{"formula": "UPb3 (Pm-3m, Z = 1, diffraction)", "source": "measured", "volume of the conventional unit cell [Å³]": 110}
{"formula": "SmMn2Ge2 (I4/mmm, Z = 2, X-ray powder diffraction)", "source": "measured", "volume of the conventional unit cell [Å³]": 180}